Computed values

Q: What does PBEsol+DMFT give for palladium ditelluride (PdTe2) [Pnnm]?
A: The electronic heat capacity coefficient γ is 2.988 mJ/(mol K²).
Measurements on PdTe2 (P-3m1) find a Sommerfeld coefficient of 6 mJ/(mol K²) (from 0.4 to 3 K, from the normal state's heat capacity, on a single crystal).

Task: estimate the DFT (r2SCAN) result for La2PuS3 [P-3m1].
Answer: energy above hull 9 meV/atom, cohesive energy 5.67 eV/atom, states at Fermi level 0.58 per eV per atom, unenhanced Sommerfeld coefficient 8.22 mJ/(mol K²), density 6.95 g/cm³ and formation energy with spin-orbit coupling -2.320 eV/atom

Task: estimate the PBEsol+DMFT result for the (110) surface of MgSc2Co [P4/mmm] (4.4 Å film).
Answer: electronic heat capacity coefficient γ 14.908 mJ/(mol K²)

Q: What does DFT (r2SCAN) give for LaNiZn11 [C2/m]?
A: The energy above hull is 63 meV/atom, the cohesive energy is 2.15 eV/atom, the states at Fermi level is 0.35 per eV per atom, the unenhanced Sommerfeld coefficient is 10.7 mJ/(mol K²) and the density is 7.64 g/cm³.